Compound	Space group	System	experiment	Method	Remark	Result
Cu₂O(110) on a Cu₂CdGeTe₄(110) substrate	-	-	-	r2SCAN+rVV10	-	minimum interfacial distance 1.90 Å
Be₂SnGeP₄	I-4, No. 82	-	-	r2SCAN	-	high-frequency dielectric constant ε∞ 9.74; ε_ionic 1.60; refractive index (RI) 3.12; birefringence 0.052; below-bandgap Fresnel reflectance 0.265; αe 26.6 Å³ per formula unit
I-42d MgSiAs2(110) on R-3m RbPrSe2(10-11)	-	-	-	r2SCAN+rVV10	-	work of separation 0.57 J/m2; minimum interfacial distance 2.34 Å; interfacial dipole shift 1.82 eV
AgScSnSeS₂	Cmcm, No. 63	-	-	r2SCAN	-	heat of formation -1.02 eV per atom
chromium(II) fluoride	P2₁/c, No. 14	T = 300 K	-	r2SCAN+U	-	phonon thermal conductivity (κph) 5.2 W/mK; isotopically pure lattice thermal conductivity 5.2 W/mK; lattice thermal conductivity κL for 100 nm grains 4.5 W/mK; lattice thermal diffusivity αL 1.9 mm²/s; constant-volume heat capacity 2.70 MJ/(m³ K); heat-capacity-weighted phonon–phonon linewidth in per cent of frequency 3.3
(0001) SrZnPdF₆ surface	P312, No. 149	top layer a half-occupied layer of ZnPd, then 3 F	-	r2SCAN	-	E_surf 0.65 J/m2
BaMnGe	P4/nmm, No. 129	-2% (100) biaxial strain	-	PET-OMat-S (machine-learned potential)	without LO-TO splitting	highest-frequency Γ mode without LO–TO splitting 249 cm-1
Mn₂FeSi	F-43m, No. 216	-	-	r2SCAN	-	bulk modulus B 136 GPa
MgTa₂Se₆	Imm2, No. 44	-	-	r2SCAN	-	lowest zone-center optical phonon frequency (negative if imaginary) -49.38 cm-1
(11-20) strontium titanate surface	R-3, No. 148	film thickness 10.7 Å	SrTiO3 (cubic perovskite, Pm-3m): surface ionisation energy 7.5 eV ((001) face, photoelectron spectroscopy)	HSE06	-	valence band maximum below the vacuum level 6.70 eV
Nb2Cr3Si	P63/mmc	-	-	r2SCAN	-	ε′(633 nm) 1.6; imaginary part of the dielectric function at 633 nm 35
Y2Si2O7	P21/m	-	-	MS0	-	computed Eg (direct) 6.079 eV
NiAu₂InO₆	C2/c, No. 15	-	-	r2SCAN+U	-	heat of formation -0.81 eV per atom
P4/mmm TiAl(101) on P63/mmc BN(0001)	-	-	-	r2SCAN+rVV10 with HSE06 band edges	this method failed a lab check: a barrier's change between two metals on one substrate	ΦBn 2.90 eV; ΦBp 2.62 eV
Zr2Br5Cl	Amm2	Nb substituting for Zr, 1 in 8	-	rVV10	-	DOS within ~0.4 eV of EF 0.565 states/eV per atom
Cu3Sn	Cmcm	(110) surface, ending in Cu over Cu, Cu, Cu, Sn, Cu and Sn	-	r2SCAN	-	work function φ 4.53 eV
ordered Ge₀.₁₂₅Si₀.₈₇₅	I-42m, No. 121	-	-	HSE03	-	computed Eg (direct) 1.096 eV
MgCdSnSeS₂	Cm, No. 8	-	-	r2SCAN+D3(BJ)-ATM	doubtful	me* 0.27 m₀
Rb₂LiAlAs₂	Ibam, No. 72	-	-	HSE06	-	computed Eg^dir 2.29 eV; computed E_gap with SO coupling 2.13 eV
amorphous Al₀.₆₆Y₀.₃₄O₁.₅	-	-	-	r2SCAN	a learned potential made the glass	static dielectric constant ε0 13.1
ilmenite-type cobalt titanate	-	-	static permittivity 18.96 (powder, 0 K, capacitance at 1 kHz)	RPBE	-	static εr 31.4
BaZrO₃(100) on a SiC₂N₄(100) substrate	-	-	-	r2SCAN+rVV10	-	minimum interfacial distance 1.62 Å
Be₇C₂N₂	P-4m2, No. 115	-	-	HSE06	-	computed Eg^dir 2.77 eV
Ti2Ta8Ru	C2/m	-	-	r2SCAN	-	intraband plasma frequency 3.98 eV; vF,rms 2.98 ×10⁵ m/s; bulk resistivity × electron mean free path 10.2 ×10⁻¹⁶ Ω m²; lowest plasma frequency ωp 3.64 eV; maximum plasma energy ħω_p 4.52 eV; resistivity × MFP along the best axis 8.37 ×10⁻¹⁶ Ω m²